Calculated properties

rock-salt ZrC in Fm-3m by r2SCAN (remark: without LO-TO splitting) => top optical phonon 406 cm⁻¹ [experiment: zone-centre TO phonon 13 THz (zone-centre optical mode, TO and LO not distinguished)]
BN in F-43m, -3% biaxial strain in the (001) plane by PBEsol => bulk modulus 456 GPa [experiment: unstrained BN (zinc blende, F-43m): bulk modulus 400 GPa (300 K, adiabatic, derived from elastic constants)]
PtSn2S3Se3 in Cm, 2D form, 1 ML by r2SCAN+rVV10 => hole mass (harmonic mean over directions) 0.404 m_e
tetragonal perovskite RuSrO3 in I4/mcm, under uniaxial strain of +2% in the [001] direction by PBE => calculated band gap 0.00 eV [experiment: unstrained RuSrO3 (phase not stated): band gap 0 eV (metallic, no gap)]
Sn3BiSe4Br in Cm by r2SCAN => electronic permittivity 17.82
HfAs in P63/mmc by a learned potential, on a structure that the potential relaxed and DFT didn't => volume by a learned potential, on a structure that it relaxed and DFT didn't 19.98 Å³ per atom, formation energy by a learned potential, on a structure that it relaxed and DFT didn't -1.142 eV per atom, energy above rivals by a learned potential, on a structure that it relaxed and DFT didn't 42 meV per atom
PdAu2Al6 in Immm by r2SCAN => width of the clear window above the lowest plasmon 0.00 eV, width of the hyperbolic range of photon energy 0.00 eV, chroma C* 51, lightness L* 84, redness a* 14, yellowness b* 49
Pa3Pt2P3 in R3m by r2SCAN => energy of formation -1.28 eV per atom
BiCa2 in I4/mmm by r2SCAN+rVV10 => net moment 0.00 μB per atom
BaSb2O4 in C2/c by r2SCAN+rVV10 => density 6.04 g/cm³, energy above competing phases 52 meV/atom, cohesive energy 4.72 eV/atom
GeSiC2 in P-4m2 by B3LYP => calculated smallest direct gap 3.452 eV
LaP2 in Pnma by r2SCAN => density 4.90 g/cm³, energy above competing phases 123 meV/atom, cohesive energy 4.72 eV/atom, states at Fermi level 0.25 per eV per atom [experiment: LaP2 (high-temperature LaAs2 type, Cc): density 4.86 g/cm³ (single crystal)]
L10 CuNi by PBEsol (remark: without LO-TO splitting) => top optical phonon 294 cm⁻¹
RuLaN2 in P4/mmm by PBEsol with the coupling to phonons => Sommerfeld coefficient γ 7.17 mJ/(mol K²)
shandite Rh3Sn2S2 in R-3m by PBE => density of states within about 0.2 eV of the Fermi level 0.613 states/eV per atom
InGaMgO4 in Imma by MACE-MPA-0+D3(BJ) (machine-learned potential) (remark: without LO-TO splitting) => top optical phonon 628 cm⁻¹
CuAl2-type In2Ag (101), film thickness 13.4 Å by PBE => work function 3.99 eV
MgGeO2 in R-3m by PBE => mean electron mass 0.51 electron masses
AlCaSi3 in P3m1 by r2SCAN => width of the hyperbolic range of photon energy 0.36 eV, chroma C* 3, lightness L* 73, redness a* 2, yellowness b* -2, least plasma energy over polarisations 2.09 eV
TiHfSr2O6 in P21/c by r2SCAN => volume 12.8 Å³ per atom
NbGa2S2 in R3m by LDA => energy of formation -0.71 eV per atom
rock-salt HfN in Fm-3m, at 4.5 GPa by SevenNet-0 (machine-learned potential) => volume 11.5 Å³ per atom [experiment: HfN (Fm-3m) at ambient pressure: volume 11.53 Å³/atom (diffraction)]
GaGe2Br7 in P-1 by r2SCAN+D4 => energy of formation -0.71 eV per atom
Mn5CrO8 in C2/m by r2SCAN+U => calculated least direct gap 1.21 eV
Fe2Li3O5 in C2/m by r2SCAN => volume 8.5 Å³ per atom
SrBiRuO6 in P-31m by r2SCAN => net moment 0.00 μB per atom
ScBiBa2O5 in I4mm by r2SCAN => net moment 0.00 μB per atom
CuAgSb2S4 in Pmn21 by r2SCAN => electronic permittivity 11.10
TiIrBe in P-62m by PBE => volume 12.6 Å³ per atom
V2OF3 in P21 by r2SCAN+U => largest atomic moment 2.00 μB, magnetisation 0.83 T, lead of parallel spins over the best other order 3 meV per magnetic atom
β-Li3N in P63/mmc by TASK => mean electron mass 0.38 electron masses
MgCl2 in Pnma, gap: HSE06, wavelength: 589, thickness: 500 by r2SCAN+rVV10 with independent particles and HSE06's gap => electronic permittivity by independent particles 2.97